According to WC, Li2GeTe3 (space group Cm) (Cm order) (remark: doubtful: it includes the strain energy of another functional's geometry) has an E_form of -0.44 eV atom⁻¹.
At the r²SCAN+SOC level, TiZrW₂C₄ (space group P2/m) shows an E_form of -0.51 eV atom⁻¹.
According to r²SCAN+U+rVV10, K₄MnCl₆ (potassium hexachloromanganate(II)) (space group Im3̄m) has an E_form of -2.03 eV atom⁻¹.
According to BLYP, MnCu₂Ga (space group P4/mmm) (remark: not the ground state; doubtful: it includes the strain energy of another functional's geometry) has an E_form of 0.05 eV atom⁻¹.
According to r²SCAN+rVV10, CsGdSe₄ (space group P4/nbm) has an E_form of -1.37 eV atom⁻¹.
According to r²SCAN, YScCu₂ (space group P4/mmm) has an E_form of -0.24 eV atom⁻¹.
At the r²SCAN level, MoZnAl₂ (space group I4/mmm) shows an E_form of -0.30 eV atom⁻¹.
At the r²SCAN level, Y2Mn4Co3C3 (space group C2/c) shows an E_form of -0.13 eV atom⁻¹.
At the r²SCAN level, Zr2NbC2 (space group C2/m) shows an E_form of -0.75 eV atom⁻¹.
At the GGA-PBEsol level, Ga4SiO8 (space group C2/m) shows an E_form of -2.10 eV atom⁻¹.
According to r²SCAN+rVV10, Ca₃Cu₂O₄Br₂ (space group I4/mmm) has an E_form of -2.15 eV atom⁻¹.
According to PET-MAD-S 1.6 (machine-learned potential), Au₂In₂B (space group Immm) has an E_form of 0.32 eV atom⁻¹.
At the r²SCAN+rVV10 level, Hg2SiF5 (space group P21/m) shows an E_form of -2.46 eV atom⁻¹.
At the r²SCAN+rVV10 level, C₄H₆N₄O₇ (space group P1̄) shows an E_form of -0.28 eV atom⁻¹.
According to r²SCAN, Ta₅MnFe₄ (space group P4/mmm) has an E_form of -0.06 eV atom⁻¹.
According to r²SCAN, HfRuSi (space group P6̄2m) has an E_form of -0.98 eV atom⁻¹.
According to LAK, rock-salt lithium bromide (space group Fm3̄m) has an E_form of -1.72 eV atom⁻¹. Measurements on LiBr (Fm-3m) find a formation enthalpy of -350.2 kJ/mol (298 K, thermochemical tables).
At the r²SCAN+rVV10 level, Ba₂ZnP₂ (space group Ibam) shows an E_form of -1.11 eV atom⁻¹.
At the r²SCAN level, MoSi3C4 (space group Fmm2) (Amm2 order) shows an E_form of 0.14 eV atom⁻¹.
According to r²SCAN+D3(BJ), Ga₃AlP₃Sb (space group Amm2) has an E_form of -0.40 eV atom⁻¹.
According to PET-OMAD-S (machine-learned potential), chalcopyrite CuInSe2 (space group I-42d) has an E_form of -0.40 eV atom⁻¹. As measured, CuInSe2 (I-42d) has a formation enthalpy of -200 kJ/mol.
According to r²SCAN, MoCo₂Al (space group Fm3̄m) has an E_form of -0.24 eV atom⁻¹.
According to PET-MAD-S 1.6 (machine-learned potential), InGa₃NSb₃ (space group P3m1) has an E_form of 0.10 eV atom⁻¹.
At the SG4 level, Pt₈Sn (space group I4/mmm) shows an E_form of -0.18 eV atom⁻¹.